First-principles data

crystal	space group	case	functional	remark	result	expt.
2H delafossite copper indium oxide	-	-	PBE+D4	doubtful: the gap is so narrow that the bands may be crossed or inverted	theoretical smallest direct gap 0.637 eV	-
Pb2SiO4	C2	-	r²SCAN+rVV10	-	D_calc 6.94 g cm⁻³; energy of cohesion 5.17 eV/atom	density = 7.62 g/cm³ (M' form, single crystal)
AlTc3MoB4	Pmm2	-	DFT-HSE06	-	formation energy per atom -0.53 eV/atom	-
Ag2Hg	Immm	-	DFT-r2SCAN	-	D_calc 12.31 g cm⁻³; ΔE vs. competing phases 29 meV atom⁻¹; energy of cohesion 2.04 eV/atom; density of states at the Fermi energy 0.29 per eV per atom	-
SrGeOSe2	P212121	-	HSE06+D3	-	net magnetic moment μ 0.00 μB per atom	-
Zn2CaP2	P-3m1	-	DFT-r2SCAN	-	energy released on O2 uptake 7.71 eV per molecule; first-step gravimetric O2 capacity 18.3 %	-
NbSeCl	R3m	-	DFT-HSE06	-	theoretical energy band gap 1.12 eV	-
PbI2	R3m	-	DD-r²SCANH with spin-orbit coupling	-	theoretical energy band gap 2.74 eV	PbI2 (P-3m1): band gap = 2.4 eV
Bi2Hf2Na2O	I4/mmm	-	DFT-r2SCAN	-	D_calc 8.48 g cm⁻³; energy of cohesion 4.29 eV/atom; density of states at the Fermi energy 0.43 per eV per atom	-
Al3NiPt	P3m1	-	DFT-PBEsol	-	a-axis length 4.113 Å; cell parameter along the c axis 5.029 Å; D_calc 7.542 g cm⁻³; average distance from each atom to its closest neighbor 2.469 Å	-
Cu2La	P6/mmm	under 7.5 GPa pressure	optB88-vdW	-	atomic volume 19.0 Å^3/atom	Cu2La (P6/mmm) at ambient pressure: volume = 20.76 Å³/atom (diffraction)
D022 Ga3Nb	-	-	DFT-r2SCAN	-	formation energy per atom -0.35 eV/atom	-